[r2SCAN meta-GGA] Na2Al2O7B2 [Cc]: volume = 11.5 Å³ per atom [experiment: Na2Al2O7B2 (P-31c): volume 11.78 Å³/atom (diffraction)]
[r²SCAN+rVV10] ZrAgCsSe2S [P21/m]: energy above hull = 18 meV/atom, cohesive energy = 4.38 eV/atom, density = 5.24 g/cm³
[r2SCAN meta-GGA] ScPt2In [Fm-3m]: plasma frequency = 6.53 eV, rms Fermi velocity = 8.13 ×10⁵ m/s, resistivity times mean free path = 9.62 ×10⁻¹⁶ Ω m²
[r²SCAN+rVV10] SnAlAgTe4 [I-4]: mean on site force constant (Ag) = 50 N/m, mean on site force constant (Al) = 130 N/m, mean on site force constant (Sn) = 151 N/m, mean on site force constant (Te) = 102 N/m
[r2SCAN meta-GGA] Pt2Mg4LaBa [Amm2]: states at the Fermi level = 0.57 per eV per atom
[r²SCAN+U] Co4Tb2Ba2O11 [P2] (remark: 4f moments left out): log moment slope with log volume = 0.45, hydrostatic bulk modulus = 151 GPa
[HSE06 hybrid DFT] FeBaN3 [Cmcm]: electronic permittivity = 8.08, refractive index = 2.84, birefringence = 1.002, reflectance below the gap = 0.230, electronic polarisability = 12.7 Å³ per formula unit
[rev-vdW-DF2] SrCaBi2O6 [R3]: volume = 15.9 Å³ per atom